Simulation summary

r2SCAN+rVV10 predicts that CsGdZnTe3 in Cmcm has a C11 of 53.1 GPa, a C12 of 13.5 GPa, a C13 of 8.5 GPa, a C22 of 27.2 GPa, a C23 of 10.4 GPa and a C33 of 66.1 GPa.

PET-OMat-S (machine-learned potential) predicts that cubic AlAuCo in F-43m, cubic (remark: not the ground state) has an atomic volume of 17 Å3/atom.

DFT-LDA predicts that monoclinic BrSe2 in C2/m, monoclinic (on the lattice of Se2Cl) (remark: without LO-TO splitting) has a highest-frequency Γ mode without LO–TO splitting of 275 cm⁻¹.

HSE06 with spin–orbit coupling gives electrons in Tl6TeO12 in R-3 a S (900 K, doping 1e+18 cm⁻³) of -353 uV/K, a S (900 K, doping 1e+19 cm⁻³) of -203 uV/K and a S (900 K, doping 1e+20 cm⁻³) of -68 uV/K.

r²SCAN predicts that orthorhombic Ba2O7Ta2 in Cmcm, orthorhombic has a B0 of 109 GPa.

As measured, O2Ti (Pbca) has a volume of 10.72 Å³/atom (diffraction). r2SCAN+U gives orthorhombic I O2Ti an atomic volume of 9 Å3/atom.

r²SCAN gives tetragonal AlCaMgZn2 in I-4m2, tetragonal an atomic volume of 21 Å3/atom.

r2SCAN+U gives orthorhombic MoO5P in Pnma, orthorhombic an E_form of -2.2 eV/atom.

r2SCAN+rVV10 gives rhombohedral MgSO3·6H2O in R3, rhombohedral a B/G of 3.14, a longitudinal speed of sound of 5.39 km/s, a shear wave velocity of 2.55 km/s, a mean sound velocity vm of 2.87 km/s, a TD of 417 K and a minimum lattice thermal conductivity κ_min of 1.4 W m-1 K-1.

r2SCAN+U+rVV10 gives a (20-1)-oriented monoclinic Li4Ni3O16Ti5 surface in Cm, monoclinic a surface energy γ of 1.1 J m⁻².

r2SCAN with hybrid band edges gives a-Hf0.7Ca0.3O1.7 on a GaN substrate (remark: a learned potential made the glass; this method failed a lab check: barrier for electrons) an Ec(insulator) - Ec(semiconductor) of 2.074 eV.

r²SCAN gives Ca2Ni3CuGa4 in P-4m2 a real part of the relative permittivity at 633 nm of -8.0 and an imaginary part of the dielectric function at 633 nm of 14.

PBEsol+DMFT predicts that monoclinic CCo2In2Y2 in C2/m, monoclinic has a largest long-lived d-shell local moment in the paramagnetic state of 0.138 Bohr magnetons, a largest instantaneous d-electron local moment of 1.452 Bohr magnetons and a quasiparticle mass enhancement of 1.207.

r²SCAN gives tetragonal Ca2LaZn3 in P4/mmm, tetragonal a site-resolved magnetic moment (La) of 0.10 Bohr magnetons.

r²SCAN predicts that tetragonal CrS8Sc6 in I4/mmm, tetragonal has an E_form of -2.0 eV/atom.

r²SCAN predicts that portlandite CaH2O2 has a calculated widest DOS gap near the Fermi level EF of 4.905 eV and a calculated E_gap (HOMO-LUMO) of 4.905 eV.